DFT results

formula & space group & system & functional & remark & result & experiment \\
\hline
La2Rh2In & P4/mbm & (100) surface, 7.6 Å film & optB88-vdW & - & N(E) within ~0.2 eV of E$_F$ 0.488 states/eV per atom & - \\
C54 TiSi2 & Fddd & -2.4% uniaxial strain along [100] & AM05 & - & N(E) within ~0.2 eV of E$_F$ 0.363 states/eV per atom; energy relative to the unstrained structure 8.805 meV atom⁻¹; axial stress under uniaxial loading (tensile positive) -8.698 GPa & - \\
Zr$_2$TiNi & P4mm, #99 & - & HSE06 & - & N(E) within ~0.2 eV of E$_F$ 0.832 states/eV per atom; mean Fermi velocity ⟨v$_F$⟩ 3.122 10⁵ m/s & - \\
LaAuZn$_2$Si & Imm2, #44 & - & N12-SX & - & N(E) within ~0.2 eV of E$_F$ 0.277 states/eV per atom & - \\
rutile niobium(IV) oxide & - & - & HSE06 & - & N(E) within ~0.2 eV of E$_F$ 0.281 states/eV per atom & - \\
Au$_2$GaSb & I$\bar{4}$2d, #122 & (110) facet, 11.2 Å film & r²SCAN & - & N(E) within ~0.2 eV of E$_F$ 0.372 states/eV per atom & - \\
L21 Co$_2$FeAl & - & - & rMS-RPBEl & - & N(E) within ~0.2 eV of E$_F$ 0.210 states/eV per atom; mean Fermi velocity ⟨v$_F$⟩ 7.442 10⁵ m/s; electron spin polarization in an energy window around E$_F$ 96.11 %; maximum local spin moment 2.801 μB & CoFe0.5Al0.5 (Pm-3m): ordered moment 2.68 μB (film, 10 nm, for Fe, 300 K, XMCD sum rules) \\
Ir2PtNi & Cmcm & - & MS-PBEl & doubtful: the average over energy may be far from the value at the Fermi level itself, and can even change the other way & N(E) within ~0.2 eV of E$_F$ 1.256 states/eV per atom & - \\
Ti4ZnPd & Cmmm & - & HISS & doubtful: the average over energy may be far from the value at the Fermi level itself, and can even change the other way & N(E) within ~0.2 eV of E$_F$ 0.328 states/eV per atom & - \\
PtCuAl & Imma, #74 & - & PBEsol & - & N(E) within ~0.2 eV of E$_F$ 0.376 states/eV per atom & - \\
Ta6Mo & I4/mmm & - & OFR2 & - & N(E) within ~0.2 eV of E$_F$ 1.181 states/eV per atom & - \\
V$_2$Se & P4/nmm, #129 & - & HSE06+D3(BJ) & - & N(E) within ~0.2 eV of E$_F$ 0.436 states/eV per atom & - \\